Computed values

Cu2Zn7 intermetallic (P-31m) by DFT (r2SCAN) -> states at the Fermi level per eV per atom of its element (Cu 3d) 0.063, states at the Fermi level per eV per atom of its element (Zn 3d) 0.007
CuZn2AlTe4 (copper zinc aluminum telluride) (I-42m) by r²SCAN+rVV10 -> electron density of states mass 0.14 m_e, effective density of conduction states at 300 K 1.3e+18 per cm³, distance to the next conduction band 0.31 eV, hole mass 0.56 m_e, hole density of states mass 0.88 m_e, effective density of valence states at 300 K 2.1e+19 per cm³
SrAu2Br8 (strontium gold bromide) (I422) by r²SCAN+rVV10 -> mean Bader charge (Sr) 1.60 e, mean Bader charge (Au) 0.57 e, mean Bader charge (Br) -0.34 e
LaPtTe (lanthanum platinum telluride) (C2/m) by r²SCAN+rVV10 -> interband onset 0.68 eV, sunlight absorbed by an opaque piece 58 %, daylight through a 10 nm film 29 %, width of hyperbolic range 0.00 eV, mean interband ε2 from 800 to 2500 nm 4.3
Pd5Ni intermetallic (P4/mmm) by r²SCAN+SOC -> density of states within about 0.2 eV of the Fermi level 1.170 states/eV per atom, largest spin moment on one atom 1.040 μB, largest orbital moment on one atom, in size 0.071 μB
quartz (SiO2) (P3221), Vac_O–C_O by DFT (r2SCAN) (remark: C_O–v_O(+2) has rearranged away from the named sites; the host may rearrange around C_O–v_O(+2); a lower state of C_O–v_O(+2) may be missing; C_O–v_O(+2) may not be converged) -> metastable transition level above valence band (+3/+2) -0.70 eV
URe3O12 (uranium rhenium oxide) (Im-3m) by MACE-MPA-0 (machine-learned potential) -> formation energy -2.10 eV/atom
BaLaAuTe2S (Cmcm), conduction electrons by r²SCAN + SOC (remark: The undoped crystal's own electrons and holes change the coefficient by 10 μV/K or more up to 10¹⁸ per cm³ at 900 K, and the second set's often at heavier doping and lower temperature too. Those values hang on the gap, and on giving electrons and holes the same relaxation time. r2SCAN usually makes a gap too narrow) -> Seebeck coefficient at 300 K (doping 1e+18 per cm³) -431 μV/K, Seebeck coefficient at 300 K (doping 1e+19 per cm³) -244 μV/K, Seebeck coefficient at 300 K (doping 1e+20 per cm³) -104 μV/K, Seebeck coefficient at 300 K (doping 1e+21 per cm³) -31 μV/K
CrVO4-type InVO4 (010) covered by tetragonal Bi2O2Se (112) by r²SCAN+rVV10 with HSE06 band edges -> valence offset (film less substrate) 2.26 eV
FeAsO4 (P-1), 300 K by r²SCAN+U -> frequency below which heat is carried (50%) 56 cm-1, frequency below which heat is carried (90%) 156 cm-1
Zr11VO24 (zirconium vanadium oxide) (Pmm2) by r²SCAN+U and HSE06 -> electronic permittivity 4.85, ionic permittivity 48.0, refractive index 2.20, birefringence 0.115, reflectance below the gap 0.141, electronic polarisability 54.1 Å³ per formula unit
FeNi2PdPt intermetallic (P21/m) by DFT (r2SCAN) -> field gradient Vzz (Fe) -0.90 ×10²¹ V/m², field gradient's asymmetry (Fe) 0.30, field gradient Vzz (Pd) 1.32 ×10²¹ V/m², field gradient's asymmetry (Pd) 0.68, quadrupole coupling size (Pd) 21.1 MHz, highest NQR line (Pd) 5.88 MHz
Rb2CaCd2S4 (rubidium calcium cadmium sulfide) (C2/m) by r²SCAN+rVV10 -> mean Bader basin volume (Rb) 28.0 Å³, mean Bader basin volume (Ca) 13.6 Å³, mean Bader basin volume (Cd) 19.1 Å³, mean Bader basin volume (S) 33.3 Å³
TlAsF6 (R-3) by DFT (r2SCAN) -> electron Frohlich coupling 8.35, hole Frohlich coupling 18.1, mean longitudinal polar phonon 21 meV
Hf2PdPtSn2 (Pm) by DFT (r2SCAN) -> energy above hull 1 meV/atom, cohesive energy 5.77 eV/atom, density 11.7 g/cm³, formation energy with spin-orbit coupling -0.928 eV/atom
Cs2CoO3 (cesium cobalt oxide) (Cmce) by DFT (r2SCAN) -> energy of a vacancy of O in a face 1.94 eV
BiVO4 (bismuth vanadium oxide) (I41/a), using the YVO4 cell parameters by SevenNet-0 (machine-learned potential) -> lowest optical phonon at the zone centre (negative if imaginary) 83.85 cm⁻¹
Zr3Ta3AlIr intermetallic (R32), (2+2) SL by DFT (r2SCAN) -> density 11.48 g/cm³, mean distance to the nearest neighbour 2.717 Å, lattice constant a 7.506 Å, lattice constant c 18.42 Å, mean distance from Ir to its 12 nearest neighbours 2.943 Å, mean distance from Al to its 12 nearest neighbours 2.996 Å
K2CoS2 (potassium cobalt sulfide) (Ibam) by r²SCAN+rVV10 -> elastic constant (C11) 47.0 GPa, elastic constant (C12) 23.5 GPa, elastic constant (C13) 20.3 GPa, elastic constant (C22) 58.6 GPa, elastic constant (C23) 13.0 GPa, elastic constant (C33) 66.2 GPa
AgAlSnS4 (silver aluminum tin sulfide) (Imma) by r²SCAN + SOC (remark: The undoped crystal's own electrons and holes change the coefficient by 10 μV/K or more up to 10¹⁹ per cm³ at 900 K, and the second set's often at heavier doping and lower temperature too. Those values hang on the gap, and on giving electrons and holes the same relaxation time. r2SCAN usually makes a gap too narrow. HSE06 gives these bands a gap of 1.41 eV) -> undoped Seebeck coefficient (a, 600 K) -365 μV/K, undoped Seebeck coefficient (a, 900 K) -250 μV/K, undoped Seebeck coefficient (b, 600 K) -399 μV/K, undoped Seebeck coefficient (b, 900 K) -267 μV/K, undoped Seebeck coefficient (c, 600 K) -327 μV/K, undoped Seebeck coefficient (c, 900 K) -237 μV/K
Yb2MgSe4 spinel by r²SCAN+rVV10 -> states at Fermi level with spin-orbit coupling 0.51 per eV per atom
wurtzite CdTe (P63mc) by r²SCAN+rVV10 -> volume 34.7 Å³/atom [experiment: CdTe (F-43m): volume 34.01 Å³/atom (diffraction)]
C16H20Gd2O20S2 (P-1) by r²SCAN+rVV10 -> field gradient Vzz (Gd) 10.6 ×10²¹ V/m², field gradient's asymmetry (Gd) 0.61, quadrupole coupling size (Gd) 324 MHz, highest NQR line (Gd) 172 MHz, field gradient Vzz (S) -1.56 ×10²¹ V/m², field gradient's asymmetry (S) 0.52
CaTi2O2(PO4)2 (Fdd2) by DFT (r2SCAN) -> formation energy -2.96 eV/atom
KTP-type RbTiO(PO4), Al_Ti defect, 4a site at x = 0.25, y = 0.76, z = 0.82, growth conditions giving the lowest defect formation energy by r²SCAN with HSE06 band edges -> formation energy with Fermi level at valence band top (charge -1) 2.75 eV
BaMgS2 (barium magnesium sulfide) (Pnma) by r²SCAN+rVV10 -> quadrupole coupling size (Mg) 4.54 MHz, highest NQR line (Mg) 1.36 MHz
Rb2BiCo3F12 (rubidium bismuth cobalt fluoride) (C2/m) by hybrid DFT (HSE06) -> sizes of the largest moments within atomic spheres (Co) 3.18 μB
Mn2Ga2Se5 (manganese gallium selenide), two-dimensional structure, 2L, parallel orientation, Se eclipsing Se by rVV10 -> density of states within about 0.2 eV of the Fermi level 0.282 states/eV per atom, largest spin moment on one atom 4.260 μB, binding energy of the two layers 0.228 J/m²
Sr5Pt2Ga5 intermetallic (C2/m) by DFT (r2SCAN) -> resistivity times mean free path along worst axis 30.0 ×10⁻¹⁶ Ω m²
Mg5In6Ga (Immm) by DFT (r2SCAN) -> electrons per atom (filled shells, In 5s) 1.4, band centre from the Fermi level (filled shells, In 5s) -5.32 eV, electrons per atom (filled shells, In 5p) 2.6, band centre from the Fermi level (filled shells, In 5p) -3.16 eV, electrons per atom (filled shells, Ga 4s) 1.5, band centre from the Fermi level (filled shells, Ga 4s) -5.15 eV
YCu4 intermetallic (I4/mmm) by DFT (r2SCAN) -> unscreened plasma energy of free electrons 5.98 eV, least unscreened plasma energy over polarisations 5.10 eV, lowest plasmon 11.64 eV, plasmonic quality −ε1/ε2 at 633 nm 1.1, sunlight absorbed by an opaque piece 32 %, daylight through a 10 nm film 46 %
NiGeO3 (R-3), (0001) surface, 4.5 Å film by vdW-DF-cx -> surface electron affinity 4.50 eV